Computed values

Formula, Symmetry, Case, Functional, Remark, Result, experiment
Ti2TaC2N, No. 164, -, DFT-PBE, doubtful: it includes the strain energy of another functional's geometry, formation enthalpy -1.16 eV/atom, -
MoSSe, -, "sheet, two layers, parallel, Se over a hollow", DFT-PBE, doubtful, CBM depth below vacuum 4.91 eV, -
Mn4Sc2SiP2, No. 38, -, DFT-r2SCAN, -, maximum local moment m_max 3.90 μ_B; magnetization 0.42 T; absolute value of the spin polarization at E_F 3 %; ferromagnetic stabilization energy relative to the lowest competing magnetic order -43 meV per magnetic atom, -
Fe2BaO4, No. 189, transition: Néel, r2SCAN+U fit to orders, -, Curie-Weiss temperature from energy mapping -1369 K; magnon bandwidth from energy mapping 134 meV; magnon velocity from energy mapping 37.1 km s⁻¹, -
LiCo2Se4, P-3m1, -, DFT-PBE, -, net spin moment 0.00 Bohr magnetons per atom, -
Sb2TeSe2, No. 160, -, GW (G0W0 from r2SCAN), -, theoretical energy band gap 0.32 eV, -
half-Heusler CoTiSb, No. 216, -, B3LYP, -, theoretical lowest direct bandgap 2.982 eV, -
CuLi3Cl4, No. 139, -, r2SCAN+rVV10, or more, effective hole mass m_h* along the direction of largest mass 50 mₑ, -
ZnBeS2, No. 115, -, DFT-r2SCAN, -, theoretical energy band gap 3.48 eV, -
Zr2CB, No. 164, on the lattice of Zr2CN, DFT-PBEsol, -, basal-plane resistivity due to electron-phonon scattering at 300 K 30.74 uOhm cm; phonon-limited resistivity along the c axis at 300 K 11.92 uOhm cm; λ 0.453; electronic MFP λ_e (T = 300 K) 5.894 nm, -
ε-CoSi, -, at 4.5 GPa, DFT-PBEsol, -, Hill-averaged shear modulus G_H 136.1 GPa; VRH-averaged elastic modulus E 348.3 GPa; elastic stiffness coefficient c11 442.0 GPa; elastic stiffness coefficient c12 173.5 GPa; elastic stiffness coefficient c44 137.4 GPa; ν_VRH 0.279, "CoSi (P213) at ambient pressure: C11 = 354.3 GPa (single crystal, 6.5 K, sound velocities), C12 = 133.2 GPa (single crystal, 6.5 K, sound velocities), C44 = 115.9 GPa (single crystal, 300 K)"
ordered Hg0.4Mg0.6S0.8Se0.2, No. 160, "(11-20) surface, 4.1 Å film", DFT-PBEsol, -, surface ionization potential 5.82 eV, -
MnCs2Cl4, No. 139, -, DFT-PBE, -, density 3.34 g/cc; decomposition energy ΔE_d (compound minus competing phases) 21 meV atom⁻¹; cohesive energy (E_coh) 3.26 eV/atom, -
Cu3AsS4, No. 31, -, HSEsol, -, theoretical smallest direct gap 1.23 eV; density 4.60 g/cc; decomposition energy ΔE_d (compound minus competing phases) -38 meV atom⁻¹, "smallest direct gap = 1.44 eV (optical and photocurrent spectra), density = 4.46 g/cm³ (enargite, 299 K, X-ray cell volume)"
NaSbF6, No. 225, -, DFT-r2SCAN, -, cell volume per atom 18.0 Å³/atom, volume = 17.13 Å³/atom (diffraction)
Sm4Fe3GeO12, P-1, -, DFT-HSE06, 4f moments left out, maximum local moment m_max 3.99 μ_B; magnetization 0.20 T; ferromagnetic stabilization energy relative to the lowest competing magnetic order -128 meV per magnetic atom, -
Au2CuZr, No. 225, (211) surface, DFT-r2SCAN, -, specific surface energy 1.43 J m⁻², -
chalcopyrite AgGaS2, I-42d, -, DFT-r2SCAN, -, formation enthalpy -0.63 eV/atom, "formation enthalpy = -302.8 kJ/mol (298 K, EMF)"
TiNa2Br6, No. 148, gap: G0W0, the Bethe-Salpeter equation (on r2SCAN's bands), -, BSE binding energy of the lowest singlet exciton 1.150 eV; E(S_1) − E(T_1) 168.6 meV, -
Cs4PtCrSe4, P21, -, DFT-PBE, -, density 5.22 g/cc; decomposition energy ΔE_d (compound minus competing phases) 60 meV atom⁻¹; cohesive energy (E_coh) 3.13 eV/atom, -
B6P, No. 166, -, DFT-PBEsol, -, lowest optical phonon frequency at Γ (imaginary shown as negative) 324.1 cm⁻¹; average lattice thermal conductivity at 300 K 193.3 W m⁻¹ K⁻¹; basal-plane (⊥ c) lattice thermal conductivity at T = 300 K 202.6 W m⁻¹ K⁻¹; c-axis lattice thermal conductivity at 300 K 174.7 W m⁻¹ K⁻¹; isotropic average of the lattice thermal conductivity tensor at 300 K in the absence of isotopic disorder 216.8 W m⁻¹ K⁻¹, "thermal conductivity = 38 W/(m K) (boron carbide type, polycrystal, 300 K), thermal conductivity = 38 W/(m K) (rhombohedral)"
YSI, No. 59, -, "r2SCAN+D4, averaged at 300 K", -, ⟨m_h*⟩ 0.98 mₑ, -
Al3Os2, No. 139, -, DFT (LDA), -, cell volume per atom 13.5 Å³/atom, -
Cs2ScAsSe, P-6m2, -, PET-OMAD-S (machine-learned potential), -, cell volume per atom 39.4 Å³/atom, -
brucite MgH2O2, -, -, HSE06@PBE, -, theoretical lowest direct bandgap 6.504 eV, -
rock-salt NaF, -, -, DFT (LDA), -, ν_VRH 0.249; longitudinal wave speed c_L in a polycrystal 6.068 km s⁻¹; S-wave velocity of the polycrystalline material 3.507 km s⁻¹; Debye temperature derived from elastic moduli 512.6 K, "Poisson's ratio = 0.24, longitudinal speed of sound = 5.67 km/s (298 K), transverse speed of sound = 3.34 km/s (rock salt, polycrystal), Debye temperature = 492 K (NaCl structure, 298 K, from elastic constants)"
BiKO2, No. 166, on the lattice of RbBiO2, BLYP, -, electron band mass 0.35 mₑ, -
Ba2N, No. 166, +2.4% biaxial strain in the (0001) plane, MACE-MPA-0 (machine-learned potential), -, total energy per atom referenced to zero strain 8.116 meV atom⁻¹; mean in-plane stress σ_∥ (positive = tensile) 1.464 GPa, -
Ge2SiO6, No. 5, -, DFT-r2SCAN, -, density 3.76 g/cc; decomposition energy ΔE_d (compound minus competing phases) 48 meV atom⁻¹; cohesive energy (E_coh) 5.45 eV/atom, -
ordered Hf0.5Zr0.5Ta2Si, No. 119, -, DFT-PBE, -, density 11.91 g/cc; decomposition energy ΔE_d (compound minus competing phases) 46 meV atom⁻¹; cohesive energy (E_coh) 7.25 eV/atom; N(E_F) 0.63 per eV per atom, -
VMoC2, No. 164, -, rSCAN, -, cell volume per atom 9.9 Å³/atom, -
Mg5O9Te2, No. 155, -, r2SCAN+rVV10, -, cell volume per atom 13.1 Å³/atom, -